Calculated properties

With r2SCAN+U, we obtain for MnPtGeO6 (P-31c) a Curie temperature of 37 K, a mean field temperature of 47 K, a Curie Weiss temperature of 47 K, a magnon bandwidth of 12 meV, a spin wave stiffness of 32 meV Å² and an exchange stiffness of 0.44 pJ/m.
Calculations on monoclinic PtNiY₂O₆ (P2₁/c, monoclinic) with r2SCAN+U yield a Curie temperature of 9.9 K, a mean field temperature of 13 K, a Curie Weiss temperature of 13 K, a magnon bandwidth of 4.7 meV, a spin wave stiffness of 15 meV Å² and an exchange stiffness of 0.11 pJ/m.
As measured, Cr2Se3 (R-3) has a Curie-Weiss temperature of -158.6 K (from the magnetic susceptibility, on a polycrystal). As measured, Cr2Se3 (phase not stated) has a Curie temperature of 200 K (monolayer, film, approximate, weak ferromagnetism, MBE-grown, XMCD). Calculations on Cr2Se3 (R-3m) with r2SCAN+rVV10 yield a Curie temperature of 376 K, a mean field temperature of 534 K, a Curie Weiss temperature of 534 K, a magnon bandwidth of 122 meV, a spin wave stiffness of 182 meV Å² and an exchange stiffness of 4.3 pJ/m.
Calculations on monoclinic ZnIr₂Ni (C2/m, monoclinic) with DFT-r2SCAN yield a Curie temperature of 242 K, a mean field temperature of 312 K, a Curie Weiss temperature of 306 K and a magnon bandwidth of 490 meV.
Calculations on monoclinic SnVHf₄ (C2/c, monoclinic) with DFT-r2SCAN yield a Curie temperature of 11 K, a mean field temperature of 14 K, a Curie Weiss temperature of 14 K and a magnon bandwidth of 66 meV.
With r2SCAN+U+rVV10, we obtain for trigonal VCrCsCl₆ (P312, trigonal) a Curie temperature of 34 K, a mean field temperature of 94 K, a Curie Weiss temperature of 94 K and a magnon bandwidth of 32 meV.
In experiments on VO2 (rutile, P42/mnm), the Curie-Weiss temperature is -720 K (magnetic susceptibility). Calculations on paramontroseite vanadium(IV) oxide with r2SCAN+U yield a Curie temperature of 98 K, a mean field temperature of 134 K, a Curie Weiss temperature of 134 K, a magnon bandwidth of 104 meV, a spin wave stiffness of 117 meV Å² and an exchange stiffness of 1.5 pJ/m.
Experimentally, BaIrO3 (C2/m) has a Curie temperature of 175 K (for the onset of weak ferromagnetism, from magnetisation and resistivity, on a single crystal). With DFT-r2SCAN, we obtain for monoclinic barium iridium trioxide (C2/c, monoclinic) a Curie temperature of 172 K, a mean field temperature of 397 K, a Curie Weiss temperature of 252 K and a magnon bandwidth of 669 meV.
With DFT-r2SCAN, we obtain for tetragonal RhMn₂Hf₃ (P4/mmm, tetragonal) a Curie temperature of 164 K, a mean field temperature of 199 K and a Curie Weiss temperature of 199 K.
Measurements on ScCoSr2PO3 (P4/nmm) find a Curie-Weiss temperature of 6.8 K (polycrystal, Curie-Weiss fit). Calculations on tetragonal ScCoSr₂PO₃ (P4/nmm, tetragonal) with DFT-r2SCAN yield a Curie temperature of 114 K, a mean field temperature of 163 K, a Curie Weiss temperature of 163 K and a magnon bandwidth of 203 meV.
Calculations on monoclinic VZrSr₂O₆ (P2₁/c, monoclinic) with r2SCAN+U yield a Curie temperature of 22 K, a mean field temperature of 32 K, a Curie Weiss temperature of 32 K, a magnon bandwidth of 41 meV, a spin wave stiffness of 60 meV Å² and an exchange stiffness of 0.19 pJ/m.
Calculations on GaVF6 (R-3) with r2SCAN+U yield a Curie temperature of 1.0 K, a mean field temperature of 1.4 K, a Curie Weiss temperature of 1.4 K, a magnon bandwidth of 0.76 meV, a spin wave stiffness of 1.3 meV Å² and an exchange stiffness of 0.01 pJ/m.
Calculations on WCrIr6 (P-6m2) with DFT-r2SCAN yield a Curie temperature of 369 K, a mean field temperature of 557 K, a Curie Weiss temperature of 557 K and a magnon bandwidth of 417 meV.
Calculations on rhombohedral Ga₂Cr₃V₃ (R32, rhombohedral) with DFT-r2SCAN yield a Curie temperature of 1630 K, a mean field temperature of 2460 K, a Curie Weiss temperature of -3080 K and a magnon bandwidth of 737 meV.
Calculations on monoclinic Zr₂KF₈ (C2/m, monoclinic) with DFT-r2SCAN yield a Curie temperature of 80 K, a mean field temperature of 148 K, a Curie Weiss temperature of 148 K and a magnon bandwidth of 346 meV.
With r2SCAN+U, we obtain for Ca2NiMnO6 (P312) a Curie temperature of 5.4 K, a mean field temperature of 18 K, a Curie Weiss temperature of 18 K, a magnon bandwidth of 6.2 meV, a spin wave stiffness of 3.7 meV Å² and an exchange stiffness of 0.04 pJ/m.